compound  symmetry  case  functional  remark  average volume per atom [Å³ per atom]  experimental value
hexagonal HgGaSe  P-6m2, No. 187  -  r²SCAN  -  28.1  -
rhombohedral GeSi6C  R3m, No. 160  -  r²SCAN  -  18.1  -
rhombohedral HgIn4Sb4Se  R3m, No. 160  +0.8% uniaxial strain along [11-20]  SOGGA  -  33.3  -
tetragonal AgHg2AlO4  I-42m, No. 121  -  LDA  -  14.2  -
trigonal GaAlTeS  P3m1, No. 156  -  r2SCAN+rVV10  -  26.1  -
trigonal BaCdIrZn6  P3m1, No. 156  -  GGA-PBEsol  -  18.1  -
orthorhombic NiPtCuAl  Pmmm, No. 47  -  r²SCAN  -  12.6  -
cubic Y3InO  Pm-3m, No. 221  -  r²SCAN  -  21.7  -
HfPtGe  Pnma  +0.5% biaxial strain in the (010) plane  GGA-PBEsol  -  16.6  -
orthorhombic PbFeO(BO3)  Pnma, No. 62  -  revPBE  -  13.8  volume = 12.43 Å³/atom (diffraction)
rhombohedral Li3In3RhO8  R-3m, No. 166  -  r²SCAN  -  11.3  -
rhombohedral InCl3  R-3, No. 148  at 3 GPa  HSE06+D3(BJ)  -  23.0  -
orthorhombic WRhPd  Cmcm, No. 63  -  r²SCAN  -  14.6  -
monoclinic Zn2Al7Zr21N33  Cm, No. 8  -  r²SCAN  -  12.2  -
orthorhombic NbO2  Fmm2, No. 42  -  r2SCAN+D3(BJ)  -  12.5  NbO2 (I41/a): volume = 11.69 Å³/atom (diffraction)
Mn2O3  R-3  -3% biaxial strain in the (0001) plane  SevenNet-l3i5 (machine-learned potential)  doubtful  10.2  unstrained Mn2O3 (R-3): volume = 9.87 Å³/atom (diffraction)
monoclinic NbAsP  C2/m, No. 12  -  HSE  -  16.9  -
monoclinic Na4Ti5O12  C2/m, No. 12  -  r²SCAN  -  11.6  Na4Ti5O12 (P3): volume = 11.15 Å³/atom (295 K, diffraction)
rhombohedral YInSe2  R-3m, No. 166  -  r2SCAN+rVV10  -  28.0  -
tetragonal SrPdPtSn2  P4/nmm, No. 129  -  r²SCAN  -  23.2  -
CNb2  P-3m1  -  GGA-PBEsol  -  13.8  -
tetragonal SrNi4Si4  P42/nmc, No. 137  -  r²SCAN  -  14.1  -
monoclinic MgV5O12  C2, No. 5  -2% uniaxial strain along [100]  MACE-MPA-0 (machine-learned potential)  -  14.2  -
orthorhombic Pd4Ag  Immm, No. 71  -  r²SCAN  -  15.4  -
LaBi2O4F  P4/mmm  -  r²SCAN  -  16.6  -
monoclinic Cd3Sn3S4Se2  C2/m, No. 12  -  PBEsol+D3  -  22.3  -
tetragonal CaAu3Ge  P4/nmm, No. 129  -  r²SCAN  -  21.0  -
tetragonal ScTaAg8  P4/m, No. 83  -  GGA-PBEsol  -  16.9  -
monoclinic AuSn4SeS2  P2/m, No. 10  -  r²SCAN  -  24.2  -
AcZnAl3  I4mm  -  r²SCAN  -  21.6  -
orthorhombic CaRhZn  Imma, No. 74  -  r²SCAN  -  17.9  -
Sr5RhAg2  C2/c  -  r²SCAN  -  35.6  -